Calculated properties

Q: What does r2SCAN+U give for Na2FeRuO6 (P21/c)?
A: The shear modulus G is 73 GPa and the modulus of elasticity is 183 GPa.

Q: What does r2SCAN give for Ag8In (No. 139)?
A: The shear modulus G is 28 GPa and the modulus of elasticity is 77 GPa.

Task: estimate the r2SCAN result for TcNi2 (No. 71).
Answer: shear modulus G 116 GPa and modulus of elasticity 305 GPa

Q: What does r2SCAN give for delta-WN (P-6m2)?
A: The shear modulus G is 175 GPa and the modulus of elasticity is 459 GPa.
When WN (phase not stated) is measured, the Young's modulus is 390 GPa (single crystal).

Task: estimate the r2SCAN result for BaRh2Cu (R3m).
Answer: shear modulus G 30.1 GPa, modulus of elasticity 80.2 GPa, Poisson's ratio ν 0.33, crystal density 7.49 g/cm³, incompressibility K 73.5 GPa and A_U 7.0

Q: What does r2SCAN give for HfTaO3N (No. 4)?
A: The shear modulus G is 119 GPa, the modulus of elasticity is 306 GPa, the Poisson's ratio ν is 0.29, the crystal density is 10.5 g/cm³, the incompressibility K is 239 GPa and the A_U is 0.34.

Task: estimate the r2SCAN+rVV10 result for PdGeO4 (No. 12).
Answer: shear modulus G 57.6 GPa, modulus of elasticity 142 GPa, Poisson's ratio ν 0.23, crystal density 6.10 g/cm³, incompressibility K 48.9 GPa and A_U 10

Q: What does r2SCAN+rVV10 give for gallium(III) sulfide (No. 109)?
A: The shear modulus G is 21.8 GPa, the modulus of elasticity is 54.1 GPa, the Poisson's ratio ν is 0.24, the crystal density is 3.28 g/cm³, the incompressibility K is 34.2 GPa and the A_U is 1.4.
When Ga2S3 (Cc) is measured, the bulk modulus is 47 GPa (powder, high-pressure X-ray diffraction). When Ga2S3 (β) is measured, the density is 3.63 g/cm³ (300 K).

Task: estimate the r2SCAN result for Ti6GaGe (No. 225).
Answer: shear modulus G 52 GPa and modulus of elasticity 137 GPa

Q: What does r2SCAN give for LiUNbO6 (No. 14)?
A: The shear modulus G is 54.9 GPa, the modulus of elasticity is 140 GPa, the Poisson's ratio ν is 0.28, the crystal density is 5.89 g/cm³, the incompressibility K is 92.8 GPa and the A_U is 1.4.

Q: What does r2SCAN give for Y3Rh2AuZn3 (P-62m)?
A: The shear modulus G is 35.8 GPa, the modulus of elasticity is 96.2 GPa, the Poisson's ratio ν is 0.34, the crystal density is 8.25 g/cm³, the incompressibility K is 101 GPa and the A_U is 0.16.

Task: estimate the r2SCAN result for MgIrPdZn (No. 47).
Answer: shear modulus G 74.4 GPa, modulus of elasticity 194 GPa, Poisson's ratio ν 0.30, crystal density 11.3 g/cm³, incompressibility K 163 GPa and A_U 0.59

Task: estimate the r2SCAN result for La2Ir4SbAs3 (No. 115).
Answer: shear modulus G 56.2 GPa, modulus of elasticity 150 GPa, Poisson's ratio ν 0.34, crystal density 11.9 g/cm³, incompressibility K 155 GPa and A_U 0.41

Task: estimate the r2SCAN result for Ni4Al (I4/m).
Answer: shear modulus G 86.1 GPa, modulus of elasticity 226 GPa, Poisson's ratio ν 0.31, crystal density 7.96 g/cm³, incompressibility K 201 GPa and A_U 1.4

Q: What does r2SCAN give for CuBS2 (No. 4)?
A: The shear modulus G is 30.3 GPa, the modulus of elasticity is 78.6 GPa, the Poisson's ratio ν is 0.30, the crystal density is 3.64 g/cm³, the incompressibility K is 62.0 GPa and the A_U is 1.5.

Task: estimate the r2SCAN result for Zn2InAsN4 (No. 82).
Answer: shear modulus G 78 GPa and modulus of elasticity 201 GPa

Q: What does r2SCAN give for La4P3O4 (No. 38)?
A: The shear modulus G is 37.7 GPa, the modulus of elasticity is 96.4 GPa, the Poisson's ratio ν is 0.28, the crystal density is 5.22 g/cm³, the incompressibility K is 71.3 GPa and the A_U is 0.63.

Q: What does r2SCAN+rVV10 give for KCeTe2 (R-3m)?
A: The shear modulus G is 17.3 GPa, the modulus of elasticity is 43.3 GPa, the Poisson's ratio ν is 0.25, the crystal density is 4.78 g/cm³, the incompressibility K is 28.6 GPa and the A_U is 1.1.

Task: estimate the r2SCAN result for YBi2O4Cl (P4/mmm).
Answer: shear modulus G 40.8 GPa, modulus of elasticity 104 GPa, Poisson's ratio ν 0.28, crystal density 7.52 g/cm³, incompressibility K 69.5 GPa and A_U 2.0

Task: estimate the r2SCAN+rVV10 result for ZnGeSe2 (P3m1).
Answer: shear modulus G 26.6 GPa, modulus of elasticity 68.1 GPa, Poisson's ratio ν 0.28, crystal density 5.31 g/cm³, incompressibility K 51.1 GPa and A_U 0.88

Q: What does r2SCAN give for Th2Hg (No. 140)?
A: The shear modulus G is 26.9 GPa, the modulus of elasticity is 72.0 GPa, the Poisson's ratio ν is 0.34, the crystal density is 12.4 g/cm³, the incompressibility K is 74.4 GPa and the A_U is 0.04.

Q: What does r2SCAN give for Ti8Ge2Sb (No. 12)?
A: The shear modulus G is 54.6 GPa, the modulus of elasticity is 142 GPa, the Poisson's ratio ν is 0.30, the crystal density is 5.82 g/cm³, the incompressibility K is 120 GPa and the A_U is 1.6.

Q: What does r2SCAN give for Y5As4P (No. 87)?
A: The shear modulus G is 58.4 GPa, the modulus of elasticity is 142 GPa, the Poisson's ratio ν is 0.22, the crystal density is 5.29 g/cm³, the incompressibility K is 83.2 GPa and the A_U is 0.41.

Q: What does r2SCAN+rVV10 give for C10H14Br2ClN (No. 2)?
A: The shear modulus G is 4.4 GPa, the modulus of elasticity is 11.7 GPa, the Poisson's ratio ν is 0.34, the crystal density is 1.94 g/cm³, the incompressibility K is 11.2 GPa and the A_U is 5.6.